Computed values

Crystal, Space group, Case, Theory, Result, experimental value
cubic Bi1 Ca1 K1, F-43m, -, DFT-HSE06, computed Eg (direct) 1.55 eV, -
cubic Fe4 Sb12 Sr1, Im-3, -, DFT-r2SCAN, calculated density 7.50 g/cm³; ΔE vs. competing phases 41 meV/atom; E_coh per atom 3.10 eV/atom; density of states at the Fermi energy 0.27 per eV per atom, -
V3TeBr7, P1, -, r²SCAN+U+rVV10, calculated density 4.63 g/cm³; ΔE vs. competing phases 126 meV/atom, -
trigonal As2 Sr1 Zn2, P-3m1, -, DFT-r2SCAN, computed electronic band gap 0.70 eV, -
hexagonal I1 Na1, P6_3mc, -, DFT-PBE, computed Eg (direct) 3.70 eV, I1 Na1 (Fm-3m): band gap = 5.9 eV (at an uncertain temperature)
monoclinic Cu1 Fe2 Na1 Te4, Cm, -, DFT-r2SCAN, calculated density 4.88 g/cm³; ΔE vs. competing phases 59 meV/atom; E_coh per atom 3.20 eV/atom, -
orthorhombic O4 Pt3 Rb2, Fmmm, -, DFT-HSE06, net spin moment 0.00 μ_B/atom, -
3R-MoSSe, -, "2D sheet, 1L", PBE+D3(BJ), energy of cleavage 0.57 J/m², -